Compound & Symmetry & Case & Functional & Remark & Result & experiment \\
\hline
Cs12Ag5Bi6InBr36 & C2/m & - & HSEsol & - & mass density 4.94 g/cm³; energy above the convex hull of competing phases 16 meV atom⁻¹ & - \\
cubic Lu6In2N & #225 & - & r2SCAN & - & lowest zone-center optical phonon frequency (negative if imaginary) 21.07 1/cm & - \\
briartite (Cu2FeGeS4) & - & 600 K & r2SCAN & - & lattice thermal conductivity along the a axis within a single 100 nm grain 2.5 W/m·K; lattice thermal conductivity along the b axis within a single 100 nm grain 2.5 W/m·K; lattice thermal conductivity along the c axis within a single 100 nm grain 2.2 W/m·K & - \\
MoPt2-type WPt2 & - & - & r2SCAN & - & plasma frequency along the a axis 8.3 eV; plasma frequency along the b axis 5.2 eV; c-axis plasma frequency 4.0 eV & - \\
VCrNi6 & Amm2 & - & r2SCAN & - & site-resolved magnetic moment (V) -0.31 μ_B; site-resolved magnetic moment (Cr) 2.52 μ_B & - \\
Li4CrHf3S8 & R-3m & - & r2SCAN & - & saturation magnetisation μ_0M_s 0.15 T; spin polarisation P(EF) 31 % & - \\
hexagonal WCrRh6 & #187 & - & r2SCAN & - & Bader volume averaged over W sites 13.0 Å^3; Bader volume averaged over Cr sites 9.7 Å^3; Bader volume averaged over Rh sites 14.6 Å^3 & - \\
K3VO(CO3)(O2)2 & Cm & - & r2SCAN & without LO-TO splitting & highest Γ-point phonon frequency 1580 1/cm & - \\
bridgmanite (MgSiO3) & Pnma & N on O's site, site 8d at 0.2 0.55 0.7 & r²SCAN with HSE06 band edges & - & number of unpaired electrons (q = +1) 2; number of unpaired electrons (q = 0) 1; number of unpaired electrons (q = -1) 0.00 & - \\
hexagonal Sc6MnAs2 & #189 & - & r2SCAN & - & total magnetic moment per atom 0.17 μB per atom & - \\
M'-YbTaO4 & - & - & r2SCAN & the magnetic order is undecided & maximum local magnetic moment 0.94 μ_B; saturation magnetisation μ_0M_s 0.16 T; lowest energy among non-FM spin configurations, referenced to FM 0.0 meV per magnetic atom & saturation moment per atom 0.249 μB (M' monoclinic, powder, isothermal magnetization up to 14 T) \\
triclinic MnZr15O32 & #1 & - & PBE0 & the magnetic order is undecided & maximum local magnetic moment 2.67 μ_B; saturation magnetisation μ_0M_s 0.07 T & - \\
monoclinic ScBr4 & #12 & - & r²SCAN+rVV10 & - & EFG tensor eigenvalue Vzz for Sc -0.151 ×10²¹ V/m²; electric field gradient asymmetry η at the scandium nucleus 0.91; magnitude of e²qQ/h at the Sc site 0.802 MHz; highest zero-field quadrupole resonance frequency of the Sc nuclei 0.156 MHz & - \\
cubic ordered CdTe0.75Se0.25 & #215 & native Se interstitial, growth conditions most conducive to defect formation & r²SCAN+rVV10 with HSE06 band edges & - & formation energy at the VBM for charge state +2 1.39 eV; formation energy at the VBM for charge state +1 1.47 eV; formation energy at the VBM for charge state 0 1.56 eV; formation energy at the VBM for charge state -1 3.86 eV; formation energy at the VBM for charge state -2 5.30 eV & - \\
tetragonal Zn2N & #136 & - & PET-OMat-S (machine-learned potential) & - & Voigt–Reuss–Hill shear modulus 37.93 GPa; E_Hill 100.9 GPa; second-order elastic constant C11 198.8 GPa; second-order elastic constant C12 81.25 GPa; second-order elastic constant C13 34.17 GPa; second-order elastic constant C33 198.0 GPa & - \\
Heusler FeCo2Ge & #225 & - & PBEsol & - & cell volume per atom 11.3 Å³ per atom & - \\